We ran r2SCAN+rVV10 on Ag2Ta2Se5 (space group P21/m) and found that its largest local moment is 0.39 μB, its saturation magnetization is 0.00 T and its FM stabilisation energy against the most favourable competing order is -32 meV per magnetic atom.
When VTa$_{2}$B$_{4}$ (space group Immm, orthorhombic) is calculated with r2SCAN (remark: the magnetic order is undecided), the largest local moment is 0.07 μB, the saturation magnetization is 0.01 T, the spin polarization ratio at the Fermi energy (absolute value) is 2 % and the FM stabilisation energy against the most favourable competing order is 0.0 meV per magnetic atom.
When Ni2MoO6 (space group P-3) is calculated with r2SCAN+U, the largest local moment is 1.69 μB, the saturation magnetization is 0.00 T and the FM stabilisation energy against the most favourable competing order is -15 meV per magnetic atom.
Experimentally, MnSb2O4 (P42/mbc) has an ordered moment of 4.32 μB (for Mn, 5 K, neutron powder diffraction). We ran r2SCAN+U on MnSb$_{2}$O$_{4}$ (space group Pbcn, orthorhombic) and found that its largest local moment is 4.11 μB, its saturation magnetization is 0.00 T and its FM stabilisation energy against the most favourable competing order is -40.7 meV per magnetic atom.
We ran r2SCAN+rVV10 on SnHg$_{2}$Cu$_{2}$O$_{5}$ (space group R$\bar{3}$m, rhombohedral) and found that its largest local moment is 0.75 μB, its saturation magnetization is 0.00 T, its spin polarization ratio at the Fermi energy (absolute value) is 0.00 % and its FM stabilisation energy against the most favourable competing order is -24 meV per magnetic atom.
We ran r2SCAN+rVV10 on Cu$_{3}$Se$_{2}$ (space group P$\bar{4}$2$_{1}$m, tetragonal) (remark: the magnetic order is undecided) and found that its largest local moment is 0.11 μB, its saturation magnetization is 0.07 T, its spin polarization ratio at the Fermi energy (absolute value) is 21 % and its FM stabilisation energy against the most favourable competing order is 1 meV per magnetic atom.
When Sc4Zr5 (space group P-6m2) is calculated with r2SCAN, the largest local moment is 0.49 μB, the saturation magnetization is 0.00 T, the spin polarization ratio at the Fermi energy (absolute value) is 0.00 % and the FM stabilisation energy against the most favourable competing order is -14 meV per magnetic atom.
We ran r2SCAN on Mg$_{2}$BiO$_{4}$ (space group Fd$\bar{3}$m, cubic) and found that its largest local moment is 0.16 μB, its saturation magnetization is 0.00 T and its FM stabilisation energy against the most favourable competing order is -7 meV per magnetic atom.
When CoRhBi (space group P4/nmm) is calculated with r2SCAN+rVV10, the largest local moment is 2.04 μB, the saturation magnetization is 0.51 T and the spin polarization ratio at the Fermi energy (absolute value) is 32 %.
When Ni3Fe (Pm-3m) is measured, the ordered moment is 2.75 μB (for Fe, neutron diffraction) and the saturation magnetisation is 1.21 T (aged for maximum atomic ordering, approximate value). We ran r2SCAN on L12 Ni$_{3}$Fe and found that its largest local moment is 3.19 μB, its saturation magnetization is 1.43 T, its spin polarization ratio at the Fermi energy (absolute value) is 57 % and its FM stabilisation energy against the most favourable competing order is 112 meV per magnetic atom.
When CrSc$_{2}$ZnO$_{6}$ (space group C2/c, monoclinic) is calculated with r2SCAN+U, the largest local moment is 1.75 μB, the saturation magnetization is 0.21 T and the FM stabilisation energy against the most favourable competing order is 1 meV per magnetic atom.
We ran r2SCAN on CrY (space group Pbcm, orthorhombic) (remark: the magnetic order is undecided) and found that its largest local moment is 3.23 μB, its saturation magnetization is 0.16 T and its spin polarization ratio at the Fermi energy (absolute value) is 4 %.